Computed values

At the HSE06 level, Mg2MnWO6 [R3] shows a magnetic moment of 0.0 μB/atom. According to r2SCAN, WCoP2 [P63/mmc] has a critical temperature T_c (Coulomb pseudopotential μ* = 0.10) of 1.9 K and a critical temperature T_c (Coulomb pseudopotential μ* = 0.16) of 0.42 K. According to HSE06, a Mg dopant on an Y site in Y2ZnO4 [C2/m] (site 4i at 0.11 0 0.45) has a trap level E_t − E_v (+/-) of 1.12 eV and a trap depth E_c − E_t (+/-) of 3.51 eV. According to r2SCAN, LaNi3Pd2 [P6/mmm] has a local magnetic moment on La of -0.07 μB, a local magnetic moment on Ni of 0.63 μB and a local magnetic moment on Pd of 0.09 μB. At the r2SCAN+U level, Cu3GeBr2F6 [C2/m] shows a magnitude of the Br quadrupole coupling constant of 172 MHz and a highest ν_NQR(Br) of 86.4 MHz. At the PBEsol level, MgSn5Se6 [C2/m] shows an E_form of -0.6 eV per atom. According to r2SCAN+rVV10, Cu2Ga2Te3Se [C2] (at 600 K) has a Λ_median of heat-carrying phonons of 69 nm, a median group velocity v_g of the heat carriers of 2.1 km/s and a median lifetime of heat-carrying phonons of 31 ps. According to HSE06, LiSiB6 [Imma] has a calculated energy gap of 2.1 eV. At the r2SCAN with HSE06 band edges level, a Nd-on-Mo antisite in RbNdMo2O8 [Pbcn] shows an emission linewidth at room temperature for hole capture by the -1 charge state of 0.79 eV. At the PBEsol level, a Ti dopant on a Sc site in ScZn2 [P-62m] (1 in 9) shows a DOS near E_F (about ±0.4 eV) of 0.542 states/eV per atom. At the r2SCAN+rVV10 level, Ba3CaU2S9 [P-3m1] shows a m_e* in the ab plane of 2.8 m_e. At the B3LYP level, wolframite NiWO4 (remark: not the ground state) shows a calculated maximum gap around the Fermi energy of 3.752 eV, a calculated highest occupied to lowest unoccupied eigenvalue gap of 3.752 eV and a largest on-site spin moment of 1.733 μB. In the lab, NiWO4 (P2/c) shows a band gap of 2.97 eV (wolframite) and an ordered moment of 2.25 μB (single crystal, for Ni, single-crystal neutron diffraction).